First-principles data

At the r²SCAN+U level, monoclinic MoKRb$_{2}$O$_{4}$ (space group C2) shows an electron effective mass for density of states calculations of 0.91 m_e, a conduction-band effective DOS at 300 K of 2.2e+19 per cm³, an energy of the next same-spin conduction band above the lowest conduction band of 0.23 eV, a valence-band hole effective mass of 8.4 m_e, a hole DOS mass m$_{dh}$ of 7.7 m_e and a N$_{V}$ (300 K) of 5.4e+20 per cm³.

According to r²SCAN+SOC, CuGe2P3 (space group Cc) (remark: The undoped crystal's own electrons and holes change the coefficient by 10 μV/K or more up to 10¹⁸ per cm³ at 300 K, up to 10¹⁹ at 600 K and up to 10²⁰ at 900 K, and the second set's often at heavier doping and lower temperature too. Those values, of which some even have their sign reversed, hang on the gap, and on giving electrons and holes the same relaxation time. r2SCAN usually makes a gap too narrow. HSE06 gives these bands a gap of 0.64 eV) has a 300 K undoped thermopower along the axis of third-highest σ of -275 uV/K, a 600 K undoped thermopower along the axis of third-highest σ of -172 uV/K and a 900 K undoped thermopower along the axis of third-highest σ of -125 uV/K.

According to r²SCAN, trigonal ordered Ba$_{0.5}$Ca$_{0.5}$AuAl (space group P-3m1) has a real part of the relative permittivity at 633 nm of -11 and a dielectric loss factor ε″ at 633 nm wavelength of 19.

At the PET-OMat-S (machine-learned potential) level, tetragonal CuCo$_{4}$Y$_{5}$ (space group P4/mmm) (in the Sc$_{5}$Co$_{4}$Cu lattice) (remark: without LO-TO splitting) shows a highest-frequency Γ mode without LO–TO splitting of 256 cm^-1.

According to r²SCAN with HSE06 band edges, the V$_{\mathrm{Sr}}$ defect in monoclinic Sr$_{2}$P$_{6}$O$_{17}$ (space group P2$_{1}$) (Wyckoff 2a (0.19, 0, 0.38), at the chemical potential limit that most favors the defect) has a formation energy in the 0 charge state with the Fermi level at the valence band maximum of 4.30 eV, a formation energy in the -1 charge state with the Fermi level at the valence band maximum of 4.72 eV and a formation energy in the -2 charge state with the Fermi level at the valence band maximum of 7.64 eV.

According to GGA-PBEsol, tetragonal ordered AlAs$_{0.5}$P$_{0.25}$Sb$_{0.25}$ (space group I-4) (remark: doubtful) has a mean electronic dielectric constant ε$_{∞}$ of 10.00 and a direction-averaged n(0) of 3.163.

At the r²SCAN with HSE06 band edges level, the N$_{\mathrm{O}}$ defect in orthorhombic BaSbO$_{4}$B (space group Pnma) (8d: 0.21, 0.51, 0.39) shows an unpaired electron count at charge +1 of 0.00, an unpaired electron count at charge 0 of 1 and an unpaired electron count at charge -1 of 0.00.

According to r²SCAN+U, monoclinic W$_{2}$O$_{13}$P$_{3}$ (space group P2$_{1}$/c) has an E$_{hull}$ of 4 meV/atom and a crystal density of 3.95 g/cc.

According to r²SCAN, Cu2FeAl (space group P4/mmm) has a principal component of the electric field gradient at the copper site of 3.36 ×10²¹ V/m², an asymmetry parameter of the electric field gradient at Cu of 0.73, a Cu quadrupolar coupling constant C$_{Q}$ (absolute value) of 17.9 MHz, a position of the highest-frequency peak in the copper NQR spectrum of 9.69 MHz, a principal component of the electric field gradient at the iron site of 2.54 ×10²¹ V/m² and an asymmetry parameter of the electric field gradient at Fe of 0.00.

According to r²SCAN, tetragonal HgAg$_{2}$SiS$_{4}$ (space group I-42m) has an electron effective mass for density of states calculations of 0.20 m_e, a conduction-band effective DOS at 300 K of 2.3e+18 per cm³, an energy offset of the second conduction band from the first of 2.22 eV, a valence-band hole effective mass of 1.1 m_e, a hole DOS mass m$_{dh}$ of 3.0 m_e and a N$_{V}$ (300 K) of 1.3e+20 per cm³.

At the r²SCAN level, hexagonal TlDy$_{2}$N (space group P6$_{3}$/mmc) shows a bulk modulus K of 93 GPa.

At the r²SCAN+rVV10 with HSE06 band edges level, the N$_{\mathrm{Te}}$ defect in trigonal ordered Cd$_{0.5}$Zn$_{0.5}$Te (space group P3m1) (on the 1b lattice site, (x, y, z) = (1/3, 2/3, 0.85)) shows an acceptor level (0/−) above E$_{v}$ of 0.08 eV and an acceptor level (0/−) below E$_{c}$ of 1.61 eV.

According to SevenNet-0 (machine-learned potential), Sn6SiO8 (space group F-43m) has a Hill-averaged shear modulus G$_{H}$ of 12.91 GPa, a polycrystalline Young's modulus (Hill) of 33.11 GPa, an elastic stiffness constant C$_{11}$ of 37.96 GPa, an elastic stiffness constant C$_{12}$ of 19.01 GPa, an elastic stiffness constant C$_{44}$ of 15.89 GPa and a VRH Poisson's ratio of 0.282.

According to r²SCAN+D3(BJ)-ATM, tetragonal carbon ditelluride (CTe$_{2}$) (space group P4$_{2}$/mnm) has a cell volume per atom of 37 Å3/atom.

At the r²SCAN level, tetragonal Pt$_{6}$Mg$_{2}$B (space group P4/mmm) (remark: metallic, and in good metals electrons carry most of the heat) shows a Pugh ratio (K/G) of 3.38, a P-wave velocity V$_{P}$ of 4.24 km s⁻¹, a v$_{t}$ of 1.95 km s⁻¹, a mean sound velocity v$_{m}$ of 2.20 km s⁻¹, a Θ$_{D}$ of 267 K and a minimum lattice thermal conductivity of 0.75 W/(m K).

At the vdW-DF2 level, the (100) face of monoclinic NiMg$_{4}$O$_{5}$ (space group C2/m) (d$_{slab}$ = 17.1 Å) shows a largest local spin magnetic moment μ$_{spin}$ of 1.540 μB.

At the GGA-PBEsol level, trigonal Sc$_{2}$YSe$_{3}$ (space group P-3m1) shows a net magnetization of 0.0 Bohr magnetons per atom.

According to r²SCAN, Pr2Co2Al (space group Immm) (no spin) has a cell volume per atom of 20 Å3/atom. In the lab, Pr2Co2Al (Immm) shows a volume of 20.26 Å³/atom (diffraction).

According to r²SCAN+rVV10 with HSE06 band edges, the Li$_{\mathrm{Hg}}$ defect in orthorhombic ordered Hg$_{0.25}$Zn$_{0.75}$Te (space group Pmn2$_{1}$) (under the most favorable growth conditions for the defect) has a formation energy in the 0 charge state with the Fermi level at the valence band maximum of 0.66 eV and a formation energy in the -1 charge state with the Fermi level at the valence band maximum of 0.70 eV.

At the r²SCAN level, trigonal ScY$_{2}$As$_{3}$ (space group P-3m1) shows a Drude plasma energy ħΩ_p of 2.06 eV, a r.m.s. Fermi speed of 6.52 ×10⁵ m/s, a λ × ρ$_{0}$ of 76.4 ×10⁻¹⁶ Ω m², a minimum unscreened plasma frequency of 2.06 eV, a maximum plasma frequency of 2.07 eV and a best-axis ρλ of 76.3 ×10⁻¹⁶ Ω m².

According to HSE, Si on As's site next to Si on B's site in cubic BAs (space group F-43m) (remark: shallow levels aren't counted) has an only stable charge state of 0 e.

According to r²SCAN, monoclinic Sn$_{4}$Ir$_{2}$Ba$_{3}$ (space group C2/m) has a Drude plasma energy ħΩ_p of 2.42 eV, a r.m.s. Fermi speed of 3.48 ×10⁵ m/s, a λ × ρ$_{0}$ of 32.3 ×10⁻¹⁶ Ω m², a minimum unscreened plasma frequency of 1.72 eV, a maximum plasma frequency of 2.90 eV and a best-axis ρλ of 22.3 ×10⁻¹⁶ Ω m².

According to PET-MAD-S 1.6 (machine-learned potential), trigonal ordered Sn$_{0.375}$Si$_{0.625}$ (space group P3m1) has an elastic stiffness constant C$_{44}$ of 23.72 GPa, a VRH Poisson's ratio of 0.291 and an empirical Vickers hardness estimate of 4.604 GPa.

At the r²SCAN+rVV10 level, monoclinic Bi$_{4}$Pb$_{7}$Se$_{13}$ (space group C2/m) shows an electron effective mass for density of states calculations of 0.33 m_e, a conduction-band effective DOS at 300 K of 4.8e+18 per cm³, an energy offset of the second conduction band from the first of 0.11 eV, a valence-band hole effective mass of 0.71 m_e, a hole DOS mass m$_{dh}$ of 0.85 m_e and a N$_{V}$ (300 K) of 2e+19 per cm³.